DFT results

La4ZnAl (space group C2/m); DFT-r2SCAN; energy above the convex hull: 32 meV/atom; atomization energy per atom: 3.72 eV per atom; electronic density of states at the Fermi level N(EF): 0.75 per eV per atom; bare Sommerfeld coefficient: 10.62 mJ/(mol K²); crystal density: 5.82 g/cm^3
Ag3O (space group P-31m, no. 162); DFT-r2SCAN; phonon entropy Sph(50 K): 22.8 J/(mol K); phonon entropy Sph(100 K): 60.0 J/(mol K); phonon entropy Sph(200 K): 114.0 J/(mol K); phonon entropy Sph(298 K): 150.4 J/(mol K); phonon entropy Sph(600 K): 217.6 J/(mol K); phonon entropy Sph(1000 K): 268.0 J/(mol K)
CuTlSe2 (space group I-42d); PET-OMAD-S (machine-learned potential); mean coefficient of linear thermal expansion at T = 300 K: 8.796 10⁻⁶/K; Grüneisen parameter at 300 K: 0.911; Cp at 300 K: 97.04 J/(mol K); standard entropy at 298.15 K: 172.64 J/(mol K) [lab value: standard entropy 176.1 J/(mol K) (298 K, EMF with Cu4RbCl3I2 solid electrolyte)]
PdAg (space group Fd-3m); PBEsol+DMFT; electronic specific heat coefficient Cel/T: 1.912 mJ/(mol K²)
Cr3Ni6Rh2 (space group P-1, no. 2); DFT-r2SCAN; energy above the convex hull: 71 meV/atom; atomization energy per atom: 4.46 eV per atom; electronic density of states at the Fermi level N(EF): 1.04 per eV per atom; bare Sommerfeld coefficient: 27.0 mJ/(mol K²); crystal density: 9.17 g/cm^3
Nb3N2 (space group R-3c, no. 167); PBEsol+DMFT; electronic specific heat coefficient Cel/T: 6.680 mJ/(mol K²)
Y2AgGe2 (space group C2/m, no. 12); DFT-r2SCAN; energy above the convex hull: 69 meV/atom; atomization energy per atom: 4.53 eV per atom; electronic density of states at the Fermi level N(EF): 0.43 per eV per atom; bare Sommerfeld coefficient: 5.05 mJ/(mol K²); crystal density: 6.62 g/cm^3
Sm2OS2 (space group P21/c); DFT-r2SCAN; isochoric heat capacity CV at T = 50 K: 28.0 J/(mol K); isochoric heat capacity CV at T = 100 K: 64.5 J/(mol K); isochoric heat capacity CV at T = 200 K: 99.0 J/(mol K); isochoric heat capacity CV at T = 298 K: 111.5 J/(mol K); isochoric heat capacity CV at T = 600 K: 121.0 J/(mol K); isochoric heat capacity CV at T = 1000 K: 123.5 J/(mol K)
Sc4GeBiSe2 (space group P2/m); DFT-r2SCAN; energy above the convex hull: 62 meV/atom; atomization energy per atom: 4.77 eV per atom; electronic density of states at the Fermi level N(EF): 0.30 per eV per atom; bare Sommerfeld coefficient: 5.68 mJ/(mol K²); crystal density: 5.76 g/cm^3; heat of formation with spin-orbit effects included: -1.348 eV per atom
YSc3O (space group P21/c, no. 14); DFT-r2SCAN; energy above the convex hull: 79 meV/atom; atomization energy per atom: 5.02 eV per atom; electronic density of states at the Fermi level N(EF): 0.64 per eV per atom; bare Sommerfeld coefficient: 7.55 mJ/(mol K²); crystal density: 3.85 g/cm^3
ZnTe (space group P63mc, no. 186); r2SCAN+rVV10; phonon entropy Sph(50 K): 13.8 J/(mol K); phonon entropy Sph(100 K): 33.8 J/(mol K); phonon entropy Sph(200 K): 63.0 J/(mol K); phonon entropy Sph(298 K): 81.8 J/(mol K); phonon entropy Sph(600 K): 116.0 J/(mol K); phonon entropy Sph(1000 K): 141.4 J/(mol K) [lab value: ZnTe (zincblende, F-43m): standard entropy 18.68 cal/(mol K) (298 K)]
Ca2AuSn (space group P4/mmm, no. 123); DFT-r2SCAN; energy above the convex hull: 55 meV/atom; atomization energy per atom: 3.46 eV per atom; electronic density of states at the Fermi level N(EF): 0.37 per eV per atom; bare Sommerfeld coefficient: 3.52 mJ/(mol K²); crystal density: 6.34 g/cm^3; heat of formation with spin-orbit effects included: -0.745 eV per atom